Calculated properties

Formula, Symmetry, Case, Theory, Remark, Result, experiment
Sr2Ag2Al, "Fdd2, orthorhombic", -, DFT (r2SCAN), -, CIELAB lightness 86; CIE a* -1; CIELAB b* 4; CIELAB chroma C* 4, -
ordered PdIn0.5Ga0.5, "P63/mmc, hexagonal", -, DFT (r2SCAN), -, Vzz(Pd) -6.97 ×10²¹ V/m²; EFG asymmetry (Pd) 0.00; modulus of the palladium nuclear quadrupole coupling e²Qq/h 111 MHz; highest zero-field quadrupole resonance frequency of the Pd nuclei 33.4 MHz; Vzz(In) 2.85 ×10²¹ V/m²; EFG asymmetry (In) 0.00, -
Mg6Co16Si7, Fm-3m, -, DFT (r2SCAN), -, DOS at EF 0.62 per eV per atom, -
glassy Ge0.3Te0.4Se0.3, -, -, r²SCAN+rVV10, a learned potential made the glass, mass density 4.883 g cm⁻³; Young's modulus 17.485 GPa; average coordination number Z 2.620; mean bond distance 2.538 angstrom; formation energy per atom -0.050 eV/atom, -
Y2AgBiO6, "R3, rhombohedral", -, DFT (r2SCAN), -, high-frequency dielectric constant 4.79; ionic contribution to the dielectric constant 9.28; index of refraction 2.19; birefringence 0.057; normal-incidence reflectivity from ε∞ 0.139; electronic polarisability 19.7 Å³ per formula unit, -
hexagonal AuSn(10-10)/tetragonal gold(I) iodide (001) interface, -, -, r²SCAN+rVV10, -, shortest interfacial contact distance 3.51 angstrom; interface dipole potential step ΔV 0.214 eV, -
VNiSb2, "Pnma, orthorhombic", -, DFT (r2SCAN), -, Sb 5p orbital occupancy per atom 3.5; centroid of the occupied Sb 5p PDOS (EF = 0) -3.82 eV, -
Ba3InCl3F6, P63/m, -, DFT (r2SCAN), -, average volume per atom 20.4 Å3/atom, "volume 20.28 Å³/atom (293 K, diffraction)"
CoNiP, "P4/nmm, tetragonal", -, DFT (r2SCAN), -, "ωp 2.86 eV; rms Fermi velocity ⟨v_F²⟩^(1/2) 4.90 ×10⁵ m/s; ρ0λ product 31.0 ×10⁻¹⁶ Ω m²; ωp,min 2.62 eV; maximum plasma frequency 2.98 eV; ρλ product along the best axis 28.4 ×10⁻¹⁶ Ω m²", -
beta-Si3N4, -, Hf–vacancy defect pair (Hf_Si–V_Si), hybrid DFT (HSE06), the host may rearrange around Hf_Si–v_Si(-1); Hf_Si–v_Si can rearrange into a lower defect; v_Si can rearrange into a lower defect, "binding energy (Hf_Si^{0} + V_Si^{-} ⇌ (Hf_Si–V_Si)^{-}, positive if bound) 1.54 eV", -
Co2HAsO6, "P1, triclinic", -, r²SCAN+U, -, splitting between the top valence band and the next same-spin band 0.06 eV, -
BaGeSi3O9, P-6c2, Ba vacancy, r²SCAN with HSE06 band edges, further charges may be stable, number of unpaired electrons (q = -1) 1; number of unpaired electrons (q = -2) 0.00, -
NaScIn2F6, "R3m, rhombohedral", -, r²SCAN + SOC, -, SOC-induced valence-band spin splitting 0.00 meV; energy separation of the spin-split conduction bands 0.00 meV, -
YTaRu3OsSn2, "Pmm2, orthorhombic", -, DFT (r2SCAN), -, average volume per atom 16.9 Å3/atom, -
MnFe3Co4, "P4/mmm, tetragonal", -, DFT (r2SCAN), -, average partial charge on manganese by Bader partitioning 0.46 e; average partial charge on iron by Bader partitioning 0.26 e; average partial charge on cobalt by Bader partitioning -0.31 e, -
zinc-blende GaAs, -, "Ag hopping between interstitial positions, q=+1", DFT (r2SCAN), -, 3D migration barrier 0.28 eV, -
NbWIrPt, "Pmmm, orthorhombic", -, DFT (r2SCAN), -, bare conduction-electron plasma energy Ep 6.56 eV; minimum Drude plasma frequency over polarization directions 6.32 eV; lowest plasmon energy 13.95 eV; solar absorptance αs (opaque) 38 %; T_vis of a 10 nm film 13 %; spectral width of the indefinite-permittivity range 0.00 eV, -
InTiSn2Cl8, "P-1, triclinic", -, r²SCAN+U+rVV10, -, μ0M 0.034 T, -
GaSn4Se6, "Cc, monoclinic", -, r²SCAN+rVV10, -, Ga–Se nearest-neighbor distance 2.37 angstrom; Sn–Se nearest-neighbor distance 2.64 angstrom, -
SrCr(AsO4)2, "C2/m, monoclinic", -, r²SCAN+U, -, formation energy -2.00 eV/atom, -
ordered MgSe0.5Te0.5(110) surface, "I-42d, tetragonal", slab thickness = 8.8 Å, HISS, -, theoretical band-gap energy 3.74 eV, -
Mn2Co3Sn, "Cmmm, orthorhombic", -, DFT-PBEsol, -, net spin moment 1.50 μB/atom, -
YbZn2P2, "P-3m1, trigonal", -, DFT (r2SCAN), -, CIELAB lightness 64; CIE a* 2; CIELAB b* -8; CIELAB chroma C* 8, -
RbYSTe, "R3m, rhombohedral", keeping the CsYSTe lattice, DFT-PBEsol, without LO-TO splitting, ω_max(Γ) 228 cm-1, -
Pb5(PO4)3I, P63/m, -, r²SCAN shifted to the HSE06 gap, -, photon energy hν at the 1 per micron onset of direct absorption 4.21 eV; theoretical energy difference ΔE (absorption onset minus band gap) 1.04 eV; photon energy hν at the 10 per micron onset of direct absorption 4.62 eV; α at 589 nm (direct transitions only) 0.00 per μm; theoretical maximum power conversion efficiency of a 0.5 μm thick solar cell from direct absorption 0.1 %, -
SbCNS3F6, P-1, -, r²SCAN+rVV10 shifted to the HSE06 gap, -, index of refraction at 29° to the a-axis for a wavelength of 589 nm 1.09; refractive index for 589 nm light polarised at an angle of 17° to the b-axis 1.86; n(589 nm) at 19° from c 2.08, -
CuSbSn, "F-43m, cubic", -, DFT-PBEsol, "doubtful: the k-mesh, or the interpolation on it, may be too coarse", directionally averaged linear coefficient of thermal expansion (CTE) at 300 K 17.44 10⁻⁶/K; Grüneisen constant γ at 300 K 2.162, -
Pd4Pt3Cu2, C2/m, -, DFT (r2SCAN), -, DOS at EF 1.02 per eV per atom, -
Ba2OS, Pmn21, -, r²SCAN+rVV10 and r²SCAN, -, largest longitudinal component of the piezoelectric stress tensor in any direction 1.00 C m⁻²; max. longitudinal piezo coefficient d 17.7 pC/N; maximum piezoelectric strain constant in shear 20.3 pC/N; absolute value of the hydrostatic piezoelectric charge coefficient 6.5 pC/N; maximum longitudinal g coefficient 131 mV m/N; maximum thickness-mode electromechanical coupling coefficient k_t² 10.2 %, -
glassy Mo41B40W19, -, -, DFT (r2SCAN), a learned potential made the glass, "constant-volume specific heat (harmonic approximation, 100 K) 0.126 J g⁻¹ K⁻¹; constant-volume specific heat (harmonic approximation, 150 K) 0.175 J g⁻¹ K⁻¹; constant-volume specific heat (harmonic approximation, 200 K) 0.209 J g⁻¹ K⁻¹; constant-volume specific heat (harmonic approximation, 250 K) 0.234 J g⁻¹ K⁻¹; constant-volume specific heat (harmonic approximation, 300 K) 0.252 J g⁻¹ K⁻¹; constant-volume specific heat (harmonic approximation, 400 K) 0.275 J g⁻¹ K⁻¹", -
tetragonal lutetium phosphate (110)/orthorhombic Cu2MgSiS4(110) interface, -, -, r²SCAN+rVV10 with HSE06 band edges, -, valence band offset (LuPO4 relative to Cu2MgSiS4) -3.61 eV; conduction band offset (LuPO4 relative to Cu2MgSiS4) 1.57 eV, -
TaNiRhPd, Pmmm, -, DFT (r2SCAN), -, average imaginary part of the interband relative permittivity (800–2500 nm) 24, -